Formula & Space group & Case & experimental value & Method & Remark & Result \\
\hline
rhombohedral CaMgTe$_2$ & R$\bar{3}$m & p-type conduction & - & HSE06 + SOC & - & Seebeck coefficient at 600 K (doping 1e+18 per cm³) 564 μV/K; Seebeck coefficient at 600 K (doping 1e+19 per cm³) 369 μV/K; Seebeck coefficient at 600 K (doping 1e+20 per cm³) 188 μV/K; Seebeck coefficient at 600 K (doping 1e+21 per cm³) 59 μV/K \\
monoclinic Na$_3$InAs$_2$ & P2$_1$/c & - & - & r²SCAN shifted to the HSE06 gap & - & refractive index at 589 nm (at 35° from c) 3.61; refractive index at 589 nm (along b) 3.66; refractive index at 589 nm (at 32° from a) 3.89 \\
(10$\bar{1}$1)-oriented rhombohedral Sc$_6$WO$_{12}$ surface & R$\bar{3}$ & top layer 2 O, then Sc, from the bulk band edges & - & r2SCAN & - & surface electron affinity 3.55 eV \\
8H-barium manganese trioxide & - & - & - & HSE06 & - & computed least direct gap 3.56 eV \\
orthorhombic Cu$_2$In & Cmcm & +1% biaxial strain in the (001) plane & - & r2SCAN & - & lowest optical phonon at the zone centre (negative if imaginary) 71.77 cm⁻¹ \\
triclinic ZrTi$_2$O$_6$ & P1 & - & - & r2SCAN & - & largest longitudinal e 0.74 C/m²; largest longitudinal d 3.9 pC/N; largest shear d 6.0 pC/N; size of hydrostatic d 4.0 pC/N; largest longitudinal g 10.6 mV m/N; largest thickness coupling k2 0.4 % \\
(011)-oriented orthorhombic BaTeSe$_3$ surface & Pnma & top layer a half-occupied layer of Te, then Se, from the bulk band edges & - & r²SCAN+rVV10 & - & surface electron affinity 3.97 eV \\
monoclinic lithium monophosphide & P2$_1$/c & - & - & r²SCAN + SOC & The undoped crystal's own electrons and holes change the coefficient by 10 μV/K or more up to 10¹⁸ per cm³ at 900 K, and the second set's often at heavier doping and lower temperature too. Those values hang on the gap, and on giving electrons and holes the same relaxation time. r2SCAN usually makes a gap too narrow. HSE06 gives these bands a gap of 1.49 eV & undoped Seebeck coefficient (best conducting, 600 K) -86 μV/K; undoped Seebeck coefficient (best conducting, 900 K) -66 μV/K; undoped Seebeck coefficient (second, 600 K) 453 μV/K; undoped Seebeck coefficient (second, 900 K) 477 μV/K; undoped Seebeck coefficient (third, 600 K) -488 μV/K; undoped Seebeck coefficient (third, 900 K) -414 μV/K \\
monoclinic La$_4$N$_2$Se$_3$ & C2/c & hydrogen at an interstitial site & - & DD-RSH-CAM & - & transition level above valence band (+1/-1) 2.17 eV; transition level below conduction band (+1/-1) 0.43 eV \\
epsilon-titanium(II) oxide & - & - & TiO (NaCl type, Fm-3m): superconducting temperature = 0.58 K & r2SCAN & - & electron phonon coupling lambda 0.10; three lowest branches share of lambda 36 %; superconducting temperature 0.00 K; superconducting temperature anisotropic 0.00 K; Sommerfeld coefficient with phonon enhancement 0.45 mJ/(K² mol of formula units); states of both spins at Fermi level 0.09 per eV per atom \\
ScNi2Sb & Fm-3m & - & - & LDA (VWN) & - & computed band gap 0.00 eV \\
tetragonal Mg$_3$AuAg$_2$ & P4/mmm & - & - & HSE06 & - & density of states within about 0.2 eV of the Fermi level 0.267 states/eV per atom \\
tetragonal CsAuCl$_3$(001) on SiO$_2$(001) (P4$_1$2$_1$2) & - & - & - & r²SCAN+rVV10 & - & shortest distance across 2.01 Å \\
monoclinic BaBiBr & P2$_1$/m & - & - & HSE06 & - & computed band gap with spin-orbit coupling 0.32 eV \\
cubic AuSn & Fm$\bar{3}$m & - & AuSn (P63/mmc): volume = 22.35 Å³/atom (diffraction) & HISS & - & volume 23.0 Å³ per atom \\
cubic MgY$_3$O & Pm$\bar{3}$m & - & - & r2SCAN & doubtful & density of states within about 0.2 eV of the Fermi level 0.448 states/eV per atom \\
cubic CaSn$_3$ & Pm$\bar{3}$m & - & - & r²SCAN+rVV10 & - & bulk modulus 52 GPa \\
orthorhombic W$_2$MoNiB$_3$ & Cmcm & - & - & r2SCAN & - & interband ε2 (0.5 eV) 59; interband ε2 (0.75 eV) 54; interband ε2 (1 eV) 47; interband ε2 (1.25 eV) 35; interband ε2 (1.5 eV) 29; interband ε2 (2 eV) 28 \\
triclinic Hg$_2$SnF$_6$ & P$\bar{1}$ & - & - & r²SCAN+rVV10 & - & formation energy -2.15 eV per atom \\
rhombohedral MgAl$_2$TiO$_6$ & R3 & missing aluminum atom, site 3a at 0 0 0.71 & - & r²SCAN with HSE06 band edges & further charges may be stable & emission width at 300 K (electron capture at charge -2) 0.75 eV \\
cubic Dy$_4$Sb$_3$ & I$\bar{4}$3d & - & - & r²SCAN+rVV10 & metallic, and in good metals electrons carry most of the heat & electronic thermal conductivity by Wiedemann Franz at 300 K (r2SCAN) 6.0 W/(m K); bulk over shear modulus 2.11; longitudinal sound speed 3.72 km/s; transverse sound speed 2.00 km/s; mean sound speed 2.24 km/s; Debye temperature 222 K; minimum lattice thermal conductivity 0.48 W/(m K) \\
tetragonal NaBiMoO$_4$(SO$_4$) & I$\bar{4}$ & - & - & r2SCAN & - & energy above hull 15 meV/atom; cohesive energy 4.72 eV/atom; density 5.36 g/cm³; formation energy with spin-orbit coupling -1.781 eV/atom \\
Ti6Cd2Cu & Fmmm & - & - & PBEsol & - & lowest optical phonon at the zone centre (negative if imaginary) 88.74 cm⁻¹ \\
monoclinic C$_{13}$H$_{20}$O$_4$ & C2 & - & - & r²SCAN+rVV10 shifted to the HSE06 gap & - & refractive index at 589 nm (at 20° from a) 1.57; refractive index at 589 nm (at 34° from c) 1.58; refractive index at 589 nm (along b) 1.58 \\